DFT results

* Nb6IrSi (Pmna, orthorhombic): r²SCAN calculated density 9.62 g/cm3, decomposition energy ΔE_d (compound minus competing phases) 41 meV/atom, cohesive energy 6.75 eV atom⁻¹, density of states at the Fermi energy 0.72 per eV per atom
* tetragonal InGaP2(100) [zincblende (110)] on a trigonal CaMg2Sb2(0001) substrate: r2SCAN+rVV10 with HSE06 band edges band offset VBM(InGaP2) − VBM(CaMg2Sb2) -0.610 eV, band offset CBM(InGaP2) − CBM(CaMg2Sb2) -0.00372 eV
* insoluble anhydrite (CaSO4), lanthanum on the calcium site, at the defect's most favorable μ limit: r2SCAN with HSE06 band edges formation energy in the +1 charge state with the Fermi level at the valence band maximum -3.25 eV, formation energy in the -1 charge state with the Fermi level at the valence band maximum 7.18 eV, formation energy in the -3 charge state with the Fermi level at the valence band maximum 19.19 eV
* (1 0 0) Ti4Co surface (I4/m, tetragonal), 14.0 Å slab: BLYP electron work function 3.32 eV
* Rb3U2O7 (Cmcm, orthorhombic): r2SCAN+U shifted to the HSE06 gap long-wavelength refractive index 1.94, high-frequency dielectric constant 3.75, n(589 nm) 1.99, long-wavelength birefringence 0.026, 589 nm birefringence 0.019, Abbe's number 25
* (1 0 0) ordered Mg0.25Zn0.75O surface (C2/m, monoclinic), 11.0 Å slab: HSEsol calculated lowest direct bandgap 3.216 eV [experiment: Mg0.25Zn0.75O (alloy, wurtzite, P63mc): band gap = 3.8 eV (film, 300 K, optical absorption)]
* Mg4CdSe5 (R3m): DFT-LDA electron effective mass m* 0.14 m₀
* C6H24F6N2O2Sn (C2/m, monoclinic): r2SCAN+rVV10 energy above hull (E_hull) 72 meV/atom, cohesive energy 3.90 eV atom⁻¹, calculated density 1.81 g/cm3, formation energy with SOC -0.819 eV atom⁻¹
* Zr2Ti3Ir (P63/mmc): r²SCAN heat of formation -0.46 eV atom⁻¹
* PbTe2 (Pnnm, orthorhombic): r2SCAN and r2SCAN+rVV10 high-frequency dielectric constant 15.7, refractive index n 3.96, Δn 1.183, normal-incidence reflectance below the band gap 0.356, electronic polarizability volume 22.8 Å³ per formula unit, highest polar LO phonon frequency 106 cm^-1
* V2CoRhGe2 (Pm, monoclinic): r²SCAN B/G 2.39, compressional wave velocity 6.19 km/s, transverse speed of sound 3.21 km/s, mean acoustic wave velocity 3.59 km/s, Debye temp. 436 K, minimal lattice thermal conductivity (k_min) 1.2 W m-1 K-1
* Tl3Ce2US6 (C2/m, monoclinic): r2SCAN+rVV10 volume 27.8 Å3/atom
* (1 1 0) LaZn4 surface (Cmcm, orthorhombic), Zn termination above 2 Zn: r²SCAN surface energy 1.06 J/m^2
* CdZnSn2O6 (R3, rhombohedral): BEEF-vdW volume 12.9 Å3/atom
* Sr2Ni12As7 (P-6, hexagonal): r²SCAN calculated density 7.87 g/cm3, decomposition energy ΔE_d (compound minus competing phases) 62 meV/atom, cohesive energy 4.22 eV atom⁻¹, density of states at the Fermi energy 0.71 per eV per atom
* tetragonal VNi3(101)/rhombohedral AgScO2(0001): r2SCAN+rVV10 with HSE06 band edges (remark: this method failed a lab check: a barrier's change between two metals on one substrate) electron Schottky barrier 0.23 eV, hole Schottky barrier 3.29 eV